First-principles data

At the the learned potential PET-MAD, at its own relaxed structure and not DFT's level, hexagonal Li4Pt3Te in P-62m, No. 189 shows a volume V after geometry optimisation with a machine-learned force field of 17.52 Å³ per atom, a formation energy from a machine learning potential at its own optimized geometries of -0.667 eV/atom and a machine-learned force field energy above the hull of competing phases at MLFF-optimised geometries of 157 meV atom⁻¹.
At the PBE+D3(BJ) level, AuIn2 in Fm-3m (-1% uniaxial strain along [001]) shows a volume per atom of 23.8 Å³ per atom. In the lab, unstrained AuIn2 (Fm-3m) shows a volume of 22.91 Å³/atom (diffraction).
At the PBE level, tetragonal EuGd2Se4 in I-42d, No. 122 shows a volumetric mass density of 7.40 g/cm³, an E_hull (compound itself excluded from the hull) of 6 meV atom⁻¹ and an E_coh of 4.77 eV/atom.
According to rev-vdW-DF2, trigonal Ta2TeSe2S in P3m1, No. 156 has a volume per atom of 22.6 Å³ per atom.
According to PBEsol, fluorite CdF2 has a lowest zone-centre optic mode frequency (negative when imaginary) of 218.0 cm-1, an isotropic average of the lattice thermal conductivity tensor at 300 K of 3.775 W/m·K and a mean phonon thermal conductivity κ_ph at 300 K, excluding phonon-isotope scattering of 3.783 W/m·K. In experiments on CdF2 (Fm-3m), the thermal conductivity is 4.4 W/(m K) (300 K, steady-state longitudinal heat flow).
At the PET-OMat-S (machine-learned potential) level, trigonal SrGaSnH in P3m1, No. 156 (uniaxial [0001] strain of +3%) shows a volume per atom of 22.9 Å³ per atom. In experiments on unstrained SrGaSnH (P3m1), the volume is 22.59 Å³/atom (diffraction).
At the GW (G₀W₀@PBE) level, orthorhombic FeSe2 (+2% uniaxial deformation along [001], cell otherwise fixed) shows a calculated band gap of 0.63 eV. In experiments on unstrained FeSe2 (orthorhombic, Pnnm), the band gap is 1.0 eV.
At the HSE06@PBE level, hexagonal KAs4O6Br in P6/mmm, No. 191 shows a calculated min. direct gap of 4.489 eV.
At the HSE06 level, K2InBrF4 in P4/mmm shows a calculated E_g (direct) of 3.05 eV.
At the PBEsol, from the optical spectrum level, tetragonal Au2Ga2Sb in I4/mmm, No. 139 (wavelength: 633, thickness: 10) shows an intraband plasma frequency of 7.31 eV.
At the r2SCAN level, cubic RuPtBe2 in Fm-3m, No. 225 shows a magnetic moment per atom of 0.00 μ_B/atom.
According to PBE, tetragonal Hf3Pt15Sn2 in P4/mmm, No. 123 has a volumetric mass density of 18.54 g/cm³, an E_hull (compound itself excluded from the hull) of -8 meV atom⁻¹, an E_coh of 6.23 eV/atom and a density of states at the Fermi level of 0.19 per eV per atom.